Simulation summary

Calculations on amorphous B70Ca30 oxide with r2SCAN+rVV10 (remark: a learned potential made the glass) yield a longitudinal sound speed cL of 5.76 km s⁻¹ and a shear sound velocity of 3.06 km s⁻¹.
Calculations on Al0.64B0.21Zr0.15O1.266N0.206 glass with r2SCAN+rVV10 (remark: a learned potential made the glass) yield a longitudinal sound speed cL of 7.16 km s⁻¹ and a shear sound velocity of 3.92 km s⁻¹.
Calculations on Ti3AlC2 (P63/mmc) with PBEsol yield a longitudinal acoustic velocity (vL) of 8.96 km s⁻¹, a transverse sound speed cT of 5.57 km s⁻¹ and a θ_Debye of 789 K. As measured, it has a longitudinal speed of sound of 8.88 km/s (polycrystal, ultrasonic pulse-echo), a transverse speed of sound of 5.44 km/s (polycrystal, ultrasonic pulse-echo) and a Debye temperature of 760 K (from elastic constants, elastic measurements).